| Crystal | Space group | System | Method | Remark | Result | experiment |
|---|---|---|---|---|---|---|
| Zn9Al2Ga | P-1 | - | optB86b-vdW | doubtful: it includes the strain energy of another functional's geometry | formation energy from the elements 0.03 eV per atom | - |
| ScPd6Al5 | Cmmm | - | r2SCAN | - | ε_1 at 633 nm -3.3; dielectric loss factor ε″ at 633 nm wavelength 11 | - |
| CdZn2Sb3 | P2_1/c | - | r2SCAN | - | formation energy from the elements -0.07 eV per atom | - |
| Cs3Ce2DyS6 | C2/m | - | r2SCAN+rVV10 shifted to the HSE06 gap | 4f levels left out | optical absorption edge at 1 μm⁻¹ (direct transitions only) 2.94 eV; computed absorption onset relative to the band gap 0.15 eV; optical absorption edge at 10 μm⁻¹ (direct transitions only) 5.23 eV; direct contribution to the absorption coefficient at 589 nm 0.00 per μm; limiting efficiency of a 0.5-micrometre-thick solar cell based on the direct absorption spectrum 4.7 % | - |
| CsY2TlS4 | P-6m2 | keeping the CsY2TlSe4 lattice | HSE06 | - | computed VBM–CBM gap 2.69 eV | - |
| Mg5Pt6Cu | Immm | - | r2SCAN | - | R at λ = 450 nm 55 %; R at λ = 550 nm 60 %; R at λ = 633 nm 62 %; R at λ = 650 nm 62 % | - |
| Bi6Cu3S10I | Pnma | - | PBE | - | unit-cell parameter a 17.718 Å; lattice parameter c 27.633 Å | a = 17.476, b = 4.008, c = 27.391 Å (296 K, diffraction, on the paper's own axes) |
| Cs5InBr6 | C2/m | - | r2SCAN+rVV10 shifted to the HSE06 gap | - | static refractive index n(0) 1.72; ion-clamped dielectric constant 2.97; 589 nm refractive index 1.77; long-wavelength Δn 0.001; birefringence (λ = 589 nm) 0.001; reciprocal dispersive power 23 | - |
| Cs3Sn2Br5Cl2 | I4/mmm | - | r2SCAN+rVV10 shifted to the HSE06 gap | - | computed absorption onset relative to the band gap 0.00 eV; optical absorption edge at 10 μm⁻¹ (direct transitions only) 2.07 eV; direct contribution to the absorption coefficient at 589 nm 12 per μm; limiting efficiency of a 0.5-micrometre-thick solar cell based on the direct absorption spectrum 33.0 % | - |
| Mg2Ir2Ge | Immm | - | r2SCAN | - | charge-current spin polarization P_j (majority spin positive) 0.00 %; lowest intraband plasma frequency over all polarization directions 4.19 eV; ħω_p (largest principal component) 6.84 eV; resistivity × mean free path (ρλ) 12.5 10⁻¹⁶ Ω m²; minimum ρλ over the transport axes 9.0 10⁻¹⁶ Ω m²; resistivity times electron mean free path along the axis where the product is largest 19.3 10⁻¹⁶ Ω m² | - |
| C18H10Cl2O2S2 | P-1 | at 4.5 GPa | HSE06+D3(BJ) | doubtful | average electron effective mass 3.85 m0 | - |
| LaBiAl2O6 | Imm2 | at 600 K | r2SCAN | - | median mean free path of heat carriers 0.93 nm; κ-weighted median phonon speed 3.0 km/s; median phonon lifetime (heat-carrying modes) 0.36 ps | - |
| Ge2C | I-4m2 | - | PBEsol | - | near-Fermi-level density of states (DOS, window half-width ≈ 0.2 eV) 0.064 states/eV per atom | - |
| BaV4O11 | Cmc21 | (111) surface | r2SCAN+U | - | surface energy γ 0.21 J m⁻² | - |
| Pb(SCN)Cl | Pnma | - | HSE06 | - | computed VBM–CBM gap 4.02 eV | - |
| Cu4Zn2SiGeSe4Te4 | Amm2 | - | MACE-MPA-0 (machine-learned potential) | - | bulk modulus B 51 GPa | - |
| Fm-3m SnTe(100) on Fd-3m Ge(100) | - | - | r2SCAN+rVV10 with HSE06 band edges | - | barrier height for holes going from SnTe to Ge 0.103 eV; barrier height for electrons going from Ge to SnTe -0.314 eV | - |
| MoZn7(111) slab | Fm-3m | terminated by 4 Zn over MoZn3 | r2SCAN | - | E_vac − E_F 4.18 eV | - |
| CaTi2O5 | Pbam | Li on Ca's site | DD-RSH-CAM | further charges may be stable | E(3+/0) - E_VBM 1.67 eV; E_CBM - E(3+/0) 3.85 eV; acceptor ionization energy (0/-) 1.82 eV; E_CBM - E(0/-) 3.70 eV | - |
| Al2Si4O10(O2) | P-1 | at 300 K | r2SCAN+rVV10 | - | frequency at 50% cumulative lattice thermal conductivity 110 cm-1; frequency at 90% cumulative lattice thermal conductivity 277 cm-1 | - |
| Sr2CaAg3 | P-3m1 | - | r2SCAN | - | plasma energy ħω_p 4.94 eV; root-mean-square Fermi velocity 5.85 ×10⁵ m/s; electrical resistivity times electron MFP 12.9 ×10⁻¹⁶ Ω m²; smallest principal plasma frequency 4.92 eV; maximum plasma energy ħω_p 4.97 eV; product of resistivity and electron mean free path along the most favourable axis 12.7 ×10⁻¹⁶ Ω m² | - |
| Ca2ZnAsN | P2_1/m | temp. 600 K | r2SCAN | - | ω at 50% κ_ph accumulation (100 nm grains) 64 cm-1; ω at 90% κ_ph accumulation (100 nm grains) 193 cm-1 | - |
| TiNb7 | P4/mmm | - | PBEsol | - | computed VBM–CBM gap 0.00 eV | Nb0.875Ti0.125 (alloy, Im-3m): band gap = 0 eV (a metal, no gap) |
| Pb2CeFeO6 | R3 | - | r2SCAN+U | - | m_e* (DOS) 4.6 m0; effective density of states in the conduction band at room temperature 2.4e+20 cm^-3; energy separation to the next conduction band of the same spin 1.18 eV; hole effective mass m_h* 4.9 m0; m_h* (DOS) 11 m0; effective density of states in the valence band at room temperature 9.4e+20 cm^-3 | - |
| Y4Rh2Au(10-11) slab | R-3m | film thickness 8.2 Å | BEEF-vdW | doubtful: it includes the strain energy of another functional's geometry | surface energy γ 1.08 J m⁻² | - |
| baddeleyite-type ZrO2 (−111)/Pb (111) interface | - | - | r2SCAN+rVV10 with HSE06 band edges | - | n-SBH 1.20 eV | - |
| Ta4WMn | P4/mmm | - | r2SCAN | - | C11 385 GPa; C12 167 GPa; C13 161 GPa; C33 358 GPa; C44 77.7 GPa; C66 67.4 GPa | - |
| Ti2VSb | P42/mmc | - | r2SCAN+SOC | - | V orbital magnetic moment (spin quantization axis along c) -0.016 Bohr magnetons; local orbital moment on V for spin quantisation along the a axis -0.020 Bohr magnetons | - |
| BaZn2(AsO4)2 | P2_1/c | - | r2SCAN | - | shear elastic modulus 18.8 GPa; elastic modulus 50.6 GPa; Poisson's ratio (μ) 0.35; ρ 4.36 g/cm3; B 52.4 GPa; universal elastic anisotropy index 1.4 | - |
| SiZrCN | R3m | - | LDA | - | near-Fermi-level density of states (DOS, window half-width ≈ 0.2 eV) 0.288 states/eV per atom; mean Fermi speed 5.893 10⁵ m/s | - |
| Mg5Cd2In5 | C2/m | - | r2SCAN | - | volume 22.9 Å³/atom | - |
| BaPtCl6 | C2/c | point defect V_Cl, on the 8f position with (x, y, z) = (0.02, 0.19, 0.95) | DD-RSH-CAM | - | E(+/0) - E_VBM 1.76 eV; donor ionization energy (+/0) 2.88 eV; acceptor ionization energy (0/-) 3.59 eV; E_CBM - E(0/-) 1.05 eV | - |